formula; space group; system; theory; cell volume per atom [Å3/atom]; measured
Cs2HBr; R-3m; -; r2SCAN+rVV10; 38.9; -
CaF2; Fm-3m; +4.5% biaxial strain in the (001) plane; PET-OMat-S (machine-learned potential); 15.0; unstrained CaF2 (Fm-3m): volume 13.59 Å³/atom (diffraction)
Ba₃MnFe₂O₉; R3m, rhombohedral; -; r²SCAN; 13.1; -
Ba(ClO₄)₂; Fddd, orthorhombic; -; r²SCAN; 15.6; volume 13.84 Å³/atom (298 K, diffraction)
MnRhO₃; R3, rhombohedral; -; HSE; 10.3; -
Pt₃Ga₂Al₃Si; Imm2, orthorhombic; -; GGA-PBEsol; 16.8; -
Ru₃OsAl₄; Im-3m, cubic; -; LAK; 13.6; -
Ba₂TiSnO₆; Fm-3m, cubic; -; MACE-MPA-0+D3(BJ) (machine-learned potential); 13.5; -
ScGaN₂; R-3m, rhombohedral; -; GGA-PBEsol; 10.3; -
Heusler MgNi₂Sn; -; -; MACE-MPA-0 (machine-learned potential); 14.6; volume 14.17 Å³/atom (diffraction)
PdSeBr₂; P-1, triclinic; -; r2SCAN+rVV10; 25.4; -
Na₄SrSI₄; Pmmn, orthorhombic; -; r²SCAN; 32.2; -